First-principles data

Pd12Pt3Au in No. 123 / r2SCAN meta-GGA / resistivity–mean free path product along the worst axis 10.0 ×10⁻¹⁶ Ω m² / degree of transport spin polarisation 10 %
C9H16Cl2NO8Pr in No. 2 / r2SCAN+rVV10 / m*_DOS (electrons) 16 m₀ / effective conduction band density of states (300 K) 1.6e+21 cm^-3 / energy separation between the two lowest conduction bands 0.09 eV / hole effective mass m_p* 8.1 m₀ / hole density-of-states effective mass 6.7 m₀ / 300 K effective density of valence-band states N_V 4.4e+20 cm^-3
Y5O4(SeO3)2Cl3 in C2/m / r2SCAN meta-GGA / hole effective mass along the b axis 0.71 m₀ / hole effective mass along the a axis 20 m₀
half-Heusler ZrNiSn / BLYP / average volume per atom 20.2 Å^3/atom [lab value: volume = 19.04 Å³/atom (diffraction)]
Hf3Ir2Ga3 in No. 189 / r2SCAN meta-GGA / reflectance at a wavelength of 450 nm 52 % / reflectance at a wavelength of 550 nm 56 % / reflectance at a wavelength of 633 nm 56 % / reflectance at a wavelength of 650 nm 56 %
ZnIn3AsTe4 in No. 1 / r2SCAN meta-GGA (remark: signs depend on the cell's orientation) / second harmonic generation (SHG) coefficient d13 91.6 pm/V / second harmonic generation (SHG) coefficient d12 -85.7 pm/V / second harmonic generation (SHG) coefficient d14 67.1 pm/V / second harmonic generation (SHG) coefficient d11 4.90 pm/V / second harmonic generation (SHG) coefficient d23 3.00 pm/V / second harmonic generation (SHG) coefficient d22 2.81 pm/V
4H-SiC/a-Ge0.7Si0.3O1.71N0.19 interface / r2SCAN with hybrid band edges (remark: a learned potential made the glass; this method failed a lab check: barrier for electrons) / electron tunneling barrier 0.695 eV
ordered Al2CSe0.5S0.5 in No. 82, Al vacancy (VAl) / HSE06 hybrid DFT / trap level E_t − E_v (2+/3+) 0.29 eV / trap depth E_c − E_t (2+/3+) 2.00 eV / trap level E_t − E_v (+/2+) 0.77 eV / trap depth E_c − E_t (+/2+) 1.52 eV / trap level E_t − E_v (-/+) 1.23 eV / trap depth E_c − E_t (-/+) 1.05 eV
ordered Ba0.5Ca0.5Fe2O4 in No. 162 / r2SCAN+U / average volume per atom 14.0 Å^3/atom [lab value: volume = 13.93 Å³/atom (diffraction)]
Cs2Rb2PdTe2Cl2 in No. 65 / r2SCAN+rVV10 / formation energy -1.53 eV per atom
HfNb3PtIn in No. 1 / r2SCAN meta-GGA / mean density of states in a window of roughly ±0.4 eV centred on E_F 0.780 states/eV per atom
Fe6CoGe in No. 166, (01-15) slab / r2SCAN meta-GGA / electron work function 4.23 eV